Computed values

ZrTa2B6 [P63/mmc], compare: mixture by LDA => LDA equilibrium volume 9.15 Å^3/atom, LDA formation energy -0.850 eV atom⁻¹
K$_{3}$Na$_{3}$(NO$_{2}$)Br$_{5}$ [P1], compare: mixture by LDA => LDA equilibrium volume 24.09 Å^3/atom, LDA formation energy -1.514 eV atom⁻¹
ε-zirconium dihydride [I4/mmm], compare: elements by LDA => LDA equilibrium volume 8.77 Å^3/atom, LDA formation energy -0.770 eV atom⁻¹ [experiment: volume 9.25 Å³/atom (diffraction), formation enthalpy -169 kJ/mol, or -0.5839 eV/atom (single crystal, 298 K)]
LiCu3O4 [Pm-3n], compare: mixture by LDA => LDA equilibrium volume 9.11 Å^3/atom, LDA formation energy -1.088 eV atom⁻¹, largest atomic magnetic moment in the local density approximation 0.00 Bohr magnetons
MgZnTi2O6 [R3], compare: mixture by LDA => LDA equilibrium volume 9.89 Å^3/atom, LDA formation energy -3.016 eV atom⁻¹
LaNiSb [P6$_{3}$/mmc], compare: mixture by LDA => LDA equilibrium volume 22.36 Å^3/atom, LDA formation energy -0.887 eV atom⁻¹
RbBF4 [Pnma], compare: elements by LDA => LDA equilibrium volume 13.70 Å^3/atom, LDA formation energy -3.242 eV atom⁻¹ [experiment: volume 15.61 Å³/atom (diffraction), formation enthalpy -1880 kJ/mol (298.15 K, National Bureau of Standards critical evaluation of thermochemical measurements)]
RhPdAs [Pnma], compare: mixture by LDA => LDA equilibrium volume 14.37 Å^3/atom, LDA formation energy -0.470 eV atom⁻¹
ScPtSi [P$\bar{6}$2m], compare: structure by LDA => LDA equilibrium volume 15.55 Å^3/atom, LDA formation energy -1.233 eV atom⁻¹
CaGa$_{3}$ [Pm$\bar{3}$m], compare: mixture by LDA => LDA equilibrium volume 18.34 Å^3/atom, LDA formation energy -0.362 eV atom⁻¹
fluorite-type PtGa$_{2}$, compare: mixture by LDA => LDA equilibrium volume 16.84 Å^3/atom, LDA formation energy -0.587 eV atom⁻¹ [experiment: volume 17.21 Å³/atom (diffraction)]
MnPO$_{3}$F [P6$_{3}$mc], compare: mixture by LDA => LDA equilibrium volume 11.47 Å^3/atom, LDA formation energy -2.247 eV atom⁻¹, largest atomic magnetic moment in the local density approximation 4.05 Bohr magnetons